Ti4BN2 (Cmcm) by PBEsol+DMFT at 600 K with a fixed double counting -> percentage of magnetic-ion-derived states at the poorer edge of the DMFT gap Eg, reported as 0 if Eg is zero or set by a wide band 0.00 %, electronic heat capacity coefficient by DMFT 7 mJ/(mol K²)
Ni3In (P63/mmc) by PBEsol+DMFT at 600 K with a fixed double counting -> percentage of magnetic-ion-derived states at the poorer edge of the DMFT gap Eg, reported as 0 if Eg is zero or set by a wide band 0.00 %, electronic heat capacity coefficient by DMFT 27.12 mJ/(mol K²); vs experimental value: Sommerfeld coefficient 51.6 mJ/(mol K²) (with the phonons' share taken from Ni₃Sn, at a low temperature, from the heat capacity, on a sintered polycrystal)
Nb2V4InSn (No. 59) by PBEsol+DMFT at 600 K with a fixed double counting -> percentage of magnetic-ion-derived states at the poorer edge of the DMFT gap Eg, reported as 0 if Eg is zero or set by a wide band 0.00 %, electronic heat capacity coefficient by DMFT 35.2 mJ/(mol K²)
Y2CoRu3 (No. 166) by r2SCAN+DMFT at 600 K with a fixed double counting -> percentage of magnetic-ion-derived states at the poorer edge of the DMFT gap Eg, reported as 0 if Eg is zero or set by a wide band 0.00 %, electronic heat capacity coefficient by DMFT 17.34 mJ/(mol K²)
Mn2TiSi (No. 225), double counting: fixed, bands: r2scan, kelvin: 600 by r2SCAN+DMFT at 600 K with a fixed double counting -> percentage of magnetic-ion-derived states at the poorer edge of the DMFT gap Eg, reported as 0 if Eg is zero or set by a wide band 0.00 %, electronic heat capacity coefficient by DMFT 22.0 mJ/(mol K²)
V2PtC (P63/mmc) by r2SCAN+DMFT at 600 K with a fixed double counting -> percentage of magnetic-ion-derived states at the poorer edge of the DMFT gap Eg, reported as 0 if Eg is zero or set by a wide band 0.00 %, electronic heat capacity coefficient by DMFT 5.84 mJ/(mol K²)
NbV4CrAu2 (No. 115), double counting: fixed, bands: r2scan, kelvin: 600 by r2SCAN+DMFT at 600 K with a fixed double counting -> percentage of magnetic-ion-derived states at the poorer edge of the DMFT gap Eg, reported as 0 if Eg is zero or set by a wide band 0.00 %, electronic heat capacity coefficient by DMFT 58.4 mJ/(mol K²)
V2GeC MAX phase by r2SCAN+DMFT at 600 K with a fixed double counting -> percentage of magnetic-ion-derived states at the poorer edge of the DMFT gap Eg, reported as 0 if Eg is zero or set by a wide band 0.00 %, electronic heat capacity coefficient by DMFT 7.28 mJ/(mol K²); vs experimental value: Sommerfeld coefficient 19 mJ/(mol K²) (MAX phase, low-temperature heat capacity)